Task: estimate the DFT-HSE06 result for RbGd₂CuS₄ (Cmcm).
Answer: calculated least direct gap 2.09 eV

Q: What does DFT-HSE06 give for neodymium hydroxide (P6₃/m) (remark: 4f levels left out)?
A: The calculated least direct gap is 5.41 eV.

Q: What does DFT-HSE06 give for Pd(AsF₆)Br (P1)?
A: The calculated least direct gap is 1.52 eV and the calculated band gap with spin-orbit coupling is 1.38 eV.

Q: What does DFT-HSE06 give for Ba₂ZnAs₂ (Ibam)?
A: The calculated least direct gap is 1.33 eV.

Task: estimate the r2SCAN+rVV10 result for C₂₄H₄₄Cu₂O₁₀ (P1̄).
Answer: calculated least direct gap 1.81 eV

Q: What does DFT-HSE06 give for FeTiTe₃ (P2₁/m)?
A: The calculated least direct gap is 0.62 eV and the calculated band gap with spin-orbit coupling is 0.52 eV.

Task: estimate the DFT-HSE06 result for Na₃BiPu₂S₆ (C2/m).
Answer: calculated least direct gap 2.87 eV

Task: estimate the DFT-HSE06 result for HgAl₂SiAs₄ (I4̄2m).
Answer: calculated least direct gap 1.91 eV and calculated band gap with spin-orbit coupling 1.79 eV

Q: What does DFT-HSE06 give for praseodymium gallate (Pnma) (remark: 4f levels left out)?
A: The calculated least direct gap is 5.56 eV.

Task: estimate the DFT-HSE06 result for Cs₄V₂S₇ (C2/m).
Answer: calculated least direct gap 2.05 eV and calculated band gap with spin-orbit coupling 2.05 eV

Q: What does DFT-r2SCAN give for Ra₂CaPoO₆ (Fm3̄m)?
A: The calculated least direct gap is 2.09 eV and the calculated band gap with spin-orbit coupling is 2.13 eV.

Task: estimate the DFT-r2SCAN result for CaFe₂Ti₂(PO₄)₆ (R3).
Answer: calculated least direct gap 1.13 eV

Task: estimate the DFT-HSE06 result for VSeBr (C2/m).
Answer: calculated least direct gap 1.38 eV

Task: estimate the DFT-r2SCAN result for CsNa₃Hg₄F₁₂ (Im3̄).
Answer: calculated least direct gap 1.72 eV and calculated band gap with spin-orbit coupling 1.58 eV

Q: What does HSE06+D3 give for GeIBr (P3̄m1)?
A: The calculated least direct gap is 2.82 eV, the calculated band gap with spin-orbit coupling is 2.68 eV, the density is 4.93 g/cm³ and the energy above competing phases is 11 meV/atom.

Q: What does DFT-HSE06 give for beta-magnesium molybdate (C2/m)?
A: The calculated least direct gap is 5.21 eV.
As measured, MgMoO4 (C2/m) has an optical gap of 4.97 eV (the energy at which the edge's Urbach tails converge, from 100 to 500 K, by optical absorption, on a single crystal).

Task: estimate the r2SCAN+rVV10 result for C₁₄H₁₄N₂ (P1̄).
Answer: calculated least direct gap 2.99 eV

Task: estimate the DFT-HSE06 result for LaYCu₂O₂Se₂ (P4mm).
Answer: calculated least direct gap 2.36 eV and calculated band gap with spin-orbit coupling 2.30 eV

Task: estimate the r2SCAN+D3 result for Nd₁₀OSe₁₄ (I4₁/acd) (remark: 4f levels left out).
Answer: calculated least direct gap 1.77 eV

Task: estimate the r2SCAN+rVV10 result for RbNiPaSe₃ (Cmcm).
Answer: calculated least direct gap 0.57 eV and calculated band gap with spin-orbit coupling 0.38 eV

Task: estimate the DFT-HSE06 result for Cu₆CoO₈ (Fm3̄m).
Answer: calculated least direct gap 0.46 eV

Task: estimate the DFT-HSE06 result for Rb3TiOF5 (I4mm).
Answer: calculated least direct gap 6.23 eV and calculated band gap with spin-orbit coupling 6.22 eV

Task: estimate the DFT-HSE06 result for FrKAu₂ (Amm2).
Answer: calculated least direct gap 0.29 eV and calculated band gap with spin-orbit coupling 0.00 eV

Task: estimate the DFT-HSE06 result for Cs₃TlFe₂Cl₈ (C2).
Answer: calculated least direct gap 3.83 eV and calculated band gap with spin-orbit coupling 3.76 eV